DFT-LDA run on tetragonal Sn₂Ag₂Sr [No. 139] finished: formation energy per atom = -0.4 eV/atom
r2SCAN+rVV10 run on 3R-Nb₂CS₂ finished: formation energy per atom = -1.1 eV/atom
GGA-PBEsol run on Nb2O5 [C2] finished: formation energy per atom = -2.7 eV/atom [experiment: Nb2O5 (phase not stated): formation enthalpy = -462.96 kcal/mol (298 K)]
r²SCAN run on rhombohedral Ta₄CN₃ [No. 160] finished: formation energy per atom = -1.1 eV/atom
GGA-PBE run on rhombohedral EuBaCs₂I₆ [No. 146] finished: formation energy per atom = -1.7 eV/atom
r²SCAN run on Ti3AlN [Pm-3m] finished: formation energy per atom = -1.0 eV/atom
r²SCAN run on trigonal CuYTeSe [No. 156] finished: formation energy per atom = -1.3 eV/atom
r2SCAN+rVV10 run on tetragonal BaNaHI [No. 129] finished: formation energy per atom = -1.0 eV/atom
PET-OMAD-S (machine-learned potential) run on cubic Cu₄BrCl₃ [No. 215] finished: formation energy per atom = -0.4 eV/atom
r²SCAN run on tetragonal La₃Si₆N₁₁ [No. 100] finished: formation energy per atom = -1.5 eV/atom
GGA-PBE run on RhTaO4 [I41md] finished: formation energy per atom = -1.9 eV/atom
r2SCAN+rVV10 run on monoclinic Cs₂Be₂O₈P₂ [No. 12] finished: formation energy per atom = -2.6 eV/atom
r²SCAN run on hexagonal MoHfB₄ [No. 191] finished: formation energy per atom = -0.7 eV/atom
PW91 run on BaSnCO [P3m1] finished: formation energy per atom = -0.7 eV/atom
r²SCAN run on tetragonal BiPd₂Gd₂ [No. 127] finished: formation energy per atom = -0.9 eV/atom
r²SCAN run on trigonal SnInBaP₂ [No. 164] finished: formation energy per atom = -0.7 eV/atom
r²SCAN run on rhombohedral Au₈La₃Ca₃ [No. 146] finished: formation energy per atom = -0.9 eV/atom
r2SCAN+rVV10 run on elpasolite ErNaCs₂Cl₆ finished: formation energy per atom = -2.5 eV/atom [experiment: formation enthalpy = -2.493 eV/atom (ideal cryolite (elpasolite), cubic, single crystal, 298 K, solution calorimetry with thermochemical cycle)]
r2SCAN+rVV10 run on rhombohedral PtPdTe₂ [No. 160] finished: formation energy per atom = -0.3 eV/atom
r²SCAN run on orthorhombic HgPbSeCl₂ [No. 63] finished: formation energy per atom = -0.9 eV/atom
r²SCAN run on hexagonal CuIr₂ [No. 187] finished: formation energy per atom = 0.1 eV/atom
r²SCAN run on cubic WBa₃S₆ [No. 225] finished: formation energy per atom = -1.5 eV/atom
r2SCAN+rVV10 run on rhombohedral CuCsCl₂ [No. 166] finished: formation energy per atom = -1.4 eV/atom
LAK run on tetragonal Al₄Cu₂NbTi [No. 115] (remark: doubtful: it includes the strain energy of another functional's geometry) finished: formation energy per atom = -0.2 eV/atom
r²SCAN run on tetragonal In₄SbP₃ [No. 115] finished: formation energy per atom = -0.3 eV/atom
r2SCAN+rVV10 run on orthorhombic sodium dithiophosphate [No. 36] finished: formation energy per atom = -1.7 eV/atom
r²SCAN run on orthorhombic AlCoFe₃Ti₃ [No. 25] finished: formation energy per atom = -0.3 eV/atom
r2SCAN+U+rVV10 run on monoclinic Mn₂BaO₄ [No. 14] finished: formation energy per atom = -2.4 eV/atom
rev-vdW-DF2 run on tetragonal Lu₂O₂IBr [No. 129] finished: formation energy per atom = -2.8 eV/atom
r2SCAN+rVV10 run on orthorhombic BaNaPo₃ [No. 63], spin polarization neglected finished: formation energy per atom = -1.0 eV/atom
r²SCAN run on hexagonal zinc telluride [No. 181] finished: formation energy per atom = -0.4 eV/atom [experiment: ZnTe (F-43m): formation enthalpy = -119 kJ/mol, or -0.618 eV per atom (at 298 K)]
r²SCAN run on cubic AlCoFe₂ [No. 216] finished: formation energy per atom = -0.2 eV/atom